Computed values

[r²SCAN] Mo₆V₅Hf (No. 71): energy above hull = 86 meV/atom, cohesive energy = 5.35 eV/atom, states at Fermi level = 0.84 per eV per atom, unenhanced Sommerfeld coefficient = 23.6 mJ/(mol K²), density = 9.37 g/cm³, formation energy with spin-orbit coupling = -0.057 eV/atom
[r²SCAN] MgSbF₆ (No. 148): isochoric heat capacity (50 K) = 40.8 J/(mol K), isochoric heat capacity (100 K) = 92.0 J/(mol K), isochoric heat capacity (200 K) = 148.8 J/(mol K), isochoric heat capacity (298 K) = 172.0 J/(mol K), isochoric heat capacity (600 K) = 192.0 J/(mol K), isochoric heat capacity (1000 K) = 196.8 J/(mol K)
[PBEsol+DMFT at 600 K with a fixed double counting, paramagnetic] Co₉LaSi₄ (No. 140), double counting: fixed, bands: pbesol, kelvin: 600: paramagnet's gap by DMFT = 0.0 eV, mass enhancement by DMFT = 1.58, electronic heat capacity coefficient γ by DMFT, per formula unit = 68.4 mJ/(mol K²), paramagnet's largest lasting local moment along one axis by DMFT = 0.36 μB, largest instantaneous local moment along one axis by DMFT = 1.46 μB; vs lab value: Co9LaSi4 (I4/mcm): band gap = 0 eV (a metal, no gap), Sommerfeld coefficient = 200 mJ/(mol K²) (roughly, from the heat capacity, on a polycrystal)
[PBEsol+DMFT] AlNb₂ (No. 139): electronic heat capacity coefficient γ = 9.807 mJ/(mol K²)
[r2SCAN+rVV10] AmAgKTe₃ (No. 63): energy above hull = 54 meV/atom, cohesive energy = 3.31 eV/atom, states at Fermi level = 0.51 per eV per atom, unenhanced Sommerfeld coefficient = 7.20 mJ/(mol K²), density = 6.57 g/cm³, formation energy with spin-orbit coupling = -0.969 eV/atom
[r²SCAN] Pd₂Mg₉La (No. 141): energy above hull = 27 meV/atom, cohesive energy = 2.60 eV/atom, states at Fermi level = 0.62 per eV per atom, unenhanced Sommerfeld coefficient = 17.4 mJ/(mol K²), density = 3.65 g/cm³
[r²SCAN] La2Ga6Sn (P-3m1): energy above hull = 80 meV/atom, cohesive energy = 3.65 eV/atom, states at Fermi level = 0.37 per eV per atom, unenhanced Sommerfeld coefficient = 7.83 mJ/(mol K²), density = 6.96 g/cm³, formation energy with spin-orbit coupling = -0.526 eV/atom
[r²SCAN] TbAsSe (No. 62): vibrational entropy (50 K) = 11.7 J/(mol K), vibrational entropy (100 K) = 40.2 J/(mol K), vibrational entropy (200 K) = 83.7 J/(mol K), vibrational entropy (298 K) = 111.9 J/(mol K), vibrational entropy (600 K) = 163.2 J/(mol K), vibrational entropy (1000 K) = 201.3 J/(mol K)
[PBEsol+DMFT] InNbZr₂ (No. 123): electronic heat capacity coefficient γ = 9.196 mJ/(mol K²)
[r²SCAN] ordered CuIn₀.₇₅Al₀.₂₅Se₂ (No. 1): isochoric heat capacity (50 K) = 37.2 J/(mol K), isochoric heat capacity (100 K) = 68.4 J/(mol K), isochoric heat capacity (200 K) = 89.2 J/(mol K), isochoric heat capacity (298 K) = 94.8 J/(mol K), isochoric heat capacity (600 K) = 98.4 J/(mol K), isochoric heat capacity (1000 K) = 99.2 J/(mol K)
[PBEsol+DMFT] NbZr₂HfS₈ (No. 21): electronic heat capacity coefficient γ = 13.90 mJ/(mol K²)
[r²SCAN] Ba2Pt4Ga3Ge (P-4m2): energy above hull = 53 meV/atom, cohesive energy = 4.77 eV/atom, states at Fermi level = 0.53 per eV per atom, unenhanced Sommerfeld coefficient = 12.5 mJ/(mol K²), density = 10.59 g/cm³, formation energy with spin-orbit coupling = -0.827 eV/atom
[r²SCAN] La2Ni2Ge (Immm): energy above hull = 54 meV/atom, cohesive energy = 4.75 eV/atom, states at Fermi level = 0.35 per eV per atom, unenhanced Sommerfeld coefficient = 4.15 mJ/(mol K²), density = 7.69 g/cm³
[PBEsol+DMFT] Ni₂MgTe₃ (No. 182), biaxial ε∥ = -0.8%, (0001) plane: electronic heat capacity coefficient γ = 11.838 mJ/(mol K²)
[r²SCAN] In₄RhMg (No. 51): energy above hull = 25 meV/atom, cohesive energy = 3.08 eV/atom, states at Fermi level = 0.30 per eV per atom, unenhanced Sommerfeld coefficient = 4.26 mJ/(mol K²), density = 7.35 g/cm³
[r2SCAN+rVV10] VOF₃ (No. 14): isochoric heat capacity (50 K) = 21.0 J/(mol K), isochoric heat capacity (100 K) = 46.5 J/(mol K), isochoric heat capacity (200 K) = 78.5 J/(mol K), isochoric heat capacity (298 K) = 94.5 J/(mol K), isochoric heat capacity (600 K) = 114.0 J/(mol K), isochoric heat capacity (1000 K) = 120.5 J/(mol K)